Calculated properties

anatase-type ZrO₂ (I4₁/amd)
functional: r²SCANh
static relative permittivity: 14
observed: ZrO2 (phase not stated): static permittivity = 25 (gate dielectric)

c-In₂O₃
functional: PBE0
static relative permittivity: 10

beta-GaS
functional: r²SCAN and r²SCAN+rVV10
static relative permittivity: 8
observed: static permittivity = 8.63 (average over crystal directions)

2H-ScCuO2 (P63/mmc), -3% uniaxial strain along [1-100], other dimensions held
functional: r2SCAN
static relative permittivity: 12